Simulation summary

intermetallic Y3Mn5Fe (Imma) / r2SCAN meta-GGA (remark: the magnetic order is undecided) / highest magnetic moment on any atom: 3.93 μB / saturation magnetic polarisation Js: 0.02 T / magnitude of the spin polarization at the Fermi level: 6 % / energy advantage of parallel spin alignment over the best alternative arrangement: -170 meV per magnetic atom
intermetallic Y2Co8Ni9 (R-3m) / r2SCAN meta-GGA / highest magnetic moment on any atom: 1.95 μB / saturation magnetic polarisation Js: 0.91 T / magnitude of the spin polarization at the Fermi level: 56 % / energy advantage of parallel spin alignment over the best alternative arrangement: 68 meV per magnetic atom
CoN (F-43m) / r2SCAN meta-GGA / highest magnetic moment on any atom: 1.12 μB / saturation magnetic polarisation Js: 0.00 T / magnitude of the spin polarization at the Fermi level: 0.0 %
Fe9S8 (Fm-3m) / r2SCAN meta-GGA / highest magnetic moment on any atom: 3.41 μB / saturation magnetic polarisation Js: 0.00 T / magnitude of the spin polarization at the Fermi level: 0.0 %
intermetallic YMnNi2Al2 (P6/mmm) / DFT (PBE) / highest magnetic moment on any atom: 2.91 μB / saturation magnetic polarisation Js: 0.35 T / magnitude of the spin polarization at the Fermi level: 4 % / energy advantage of parallel spin alignment over the best alternative arrangement: 47 meV per magnetic atom
alpha-CrF4 / r2SCAN+U / highest magnetic moment on any atom: 1.55 μB / saturation magnetic polarisation Js: 0.00 T / energy advantage of parallel spin alignment over the best alternative arrangement: -14 meV per magnetic atom
scandium niobium sulfide (ScNb3S5) (P1) / r2SCAN meta-GGA / highest magnetic moment on any atom: 0.25 μB / saturation magnetic polarisation Js: 0.00 T
intermetallic Co7Ni (Im-3m) / DFT (PBE) / highest magnetic moment on any atom: 1.87 μB / saturation magnetic polarisation Js: 1.69 T / magnitude of the spin polarization at the Fermi level: 74 % / energy advantage of parallel spin alignment over the best alternative arrangement: 175 meV per magnetic atom
C15 Co2Lu / DFT (PBE) / highest magnetic moment on any atom: 1.18 μB / saturation magnetic polarisation Js: 0.51 T / magnitude of the spin polarization at the Fermi level: 65 % / energy advantage of parallel spin alignment over the best alternative arrangement: 30.3 meV per magnetic atom
magnesium iron molybdenum oxide (MgFeMo2O8) (P2/c) / r2SCAN+U (remark: the magnetic order is undecided) / highest magnetic moment on any atom: 3.42 μB / saturation magnetic polarisation Js: 0.35 T
CeLaSiI (P3m1) / r2SCAN meta-GGA (remark: the magnetic order is undecided) / highest magnetic moment on any atom: 1.07 μB / saturation magnetic polarisation Js: 0.00 T / magnitude of the spin polarization at the Fermi level: 0.0 % / energy advantage of parallel spin alignment over the best alternative arrangement: 0.0 meV per magnetic atom
iron technetium oxide (FeTcO3) (Pna21) / r2SCAN+U / highest magnetic moment on any atom: 3.37 μB / saturation magnetic polarisation Js: 0.00 T / energy advantage of parallel spin alignment over the best alternative arrangement: -118 meV per magnetic atom
zinc manganese oxide (ZnMn6O7) (R-3m) / r2SCAN+U / highest magnetic moment on any atom: 4.26 μB / saturation magnetic polarisation Js: 0.00 T / energy advantage of parallel spin alignment over the best alternative arrangement: -60 meV per magnetic atom
La2CuBr (Fm-3m) / r2SCAN meta-GGA / highest magnetic moment on any atom: 0.25 μB / saturation magnetic polarisation Js: 0.13 T / magnitude of the spin polarization at the Fermi level: 10 % / energy advantage of parallel spin alignment over the best alternative arrangement: 2 meV per magnetic atom
EuPF6Br (R3m) / r2SCAN+rVV10 (remark: the magnetic order is undecided) / highest magnetic moment on any atom: 6.81 μB / saturation magnetic polarisation Js: 0.56 T / energy advantage of parallel spin alignment over the best alternative arrangement: 0.0 meV per magnetic atom
Eu2CN2F2 (I4/mmm) / r2SCAN meta-GGA (remark: the magnetic order is undecided) / highest magnetic moment on any atom: 6.70 μB / saturation magnetic polarisation Js: 1.56 T / magnitude of the spin polarization at the Fermi level: 100 % / energy advantage of parallel spin alignment over the best alternative arrangement: 1 meV per magnetic atom
PbGd2I2 (P-3m1) / r2SCAN+rVV10 / highest magnetic moment on any atom: 7.10 μB / saturation magnetic polarisation Js: 0.00 T / energy advantage of parallel spin alignment over the best alternative arrangement: -19 meV per magnetic atom
CrP2O6 (C2/c) / r2SCAN+U / highest magnetic moment on any atom: 3.11 μB / saturation magnetic polarisation Js: 0.00 T / energy advantage of parallel spin alignment over the best alternative arrangement: -13 meV per magnetic atom
Ba2BiPtO6 (Fm-3m) / r2SCAN meta-GGA / highest magnetic moment on any atom: 0.21 μB / saturation magnetic polarisation Js: 0.05 T / magnitude of the spin polarization at the Fermi level: 65 % / energy advantage of parallel spin alignment over the best alternative arrangement: 13 meV per magnetic atom
manganese oxide (MnO) (Cccm) / r2SCAN+U / highest magnetic moment on any atom: 4.07 μB / saturation magnetic polarisation Js: 0.00 T / energy advantage of parallel spin alignment over the best alternative arrangement: -89.3 meV per magnetic atom; vs experiment: MnO (Fm-3m): ordered moment = 5 μB (for Mn, neutron diffraction)
magnesium chromium niobium oxide (Mg2CrNbO6) (R3) / r2SCAN+rVV10 / highest magnetic moment on any atom: 2.37 μB / saturation magnetic polarisation Js: 0.00 T / energy advantage of parallel spin alignment over the best alternative arrangement: -4 meV per magnetic atom
CuBaB2O5 (Pmmm) / r2SCAN meta-GGA / highest magnetic moment on any atom: 0.62 μB / saturation magnetic polarisation Js: 0.00 T / energy advantage of parallel spin alignment over the best alternative arrangement: -19 meV per magnetic atom
Rb5Pd2Cl9 (C2/m) / r2SCAN meta-GGA / highest magnetic moment on any atom: 0.94 μB / saturation magnetic polarisation Js: 0.00 T / energy advantage of parallel spin alignment over the best alternative arrangement: -115 meV per magnetic atom
intermetallic ScMgTl (P63/mmc) / r2SCAN meta-GGA / highest magnetic moment on any atom: 0.10 μB / magnitude of the spin polarization at the Fermi level: 28 %
nickel manganese aluminum oxide (NiMnAl2O6) (R3) / r2SCAN+U / highest magnetic moment on any atom: 2.67 μB / saturation magnetic polarisation Js: 0.13 T / energy advantage of parallel spin alignment over the best alternative arrangement: -3.4 meV per magnetic atom
GdMgCu (P-62m) / r2SCAN meta-GGA / highest magnetic moment on any atom: 7.28 μB / saturation magnetic polarisation Js: 1.44 T / magnitude of the spin polarization at the Fermi level: 7 % / energy advantage of parallel spin alignment over the best alternative arrangement: 15 meV per magnetic atom; vs experiment: saturation moment per atom = 2.433 μB (powder, 3 K, vibrating-sample magnetometry at 80 kOe)
lithium aluminum vanadium fluoride (LiAlVF6) (P-31c) / r2SCAN+U / highest magnetic moment on any atom: 2.32 μB / saturation magnetic polarisation Js: 0.00 T / energy advantage of parallel spin alignment over the best alternative arrangement: -1 meV per magnetic atom
Na5Li2Mn3Se10 (C2/m) / r2SCAN meta-GGA / highest magnetic moment on any atom: 3.39 μB / saturation magnetic polarisation Js: 0.22 T / magnitude of the spin polarization at the Fermi level: 93 % / energy advantage of parallel spin alignment over the best alternative arrangement: 8 meV per magnetic atom
FeRb3Se2I2 (I-4m2) / r2SCAN+rVV10 / highest magnetic moment on any atom: 3.49 μB / saturation magnetic polarisation Js: 0.00 T / energy advantage of parallel spin alignment over the best alternative arrangement: -397 meV per magnetic atom
intermetallic V3Zn2Ga2Al5 (I4/mmm) / r2SCAN meta-GGA (remark: the magnetic order is undecided) / highest magnetic moment on any atom: 0.97 μB / saturation magnetic polarisation Js: 0.14 T / magnitude of the spin polarization at the Fermi level: 88 % / energy advantage of parallel spin alignment over the best alternative arrangement: 4 meV per magnetic atom
zinc molybdenum chloride (ZnMoCl4) (C2/c) / r2SCAN+U+rVV10 / highest magnetic moment on any atom: 2.80 μB / saturation magnetic polarisation Js: 0.00 T / energy advantage of parallel spin alignment over the best alternative arrangement: -5 meV per magnetic atom
BaFeCu5Sb2 (P4/mmm) / r2SCAN+rVV10 / highest magnetic moment on any atom: 2.95 μB / saturation magnetic polarisation Js: 0.00 T / magnitude of the spin polarization at the Fermi level: 0.0 % / energy advantage of parallel spin alignment over the best alternative arrangement: -51 meV per magnetic atom